DFT results

[AM05] chalcopyrite AGSe: calculated smallest valence-to-conduction band gap at the same k-point = 0.349 eV; vs experiment: band gap = 1.83 eV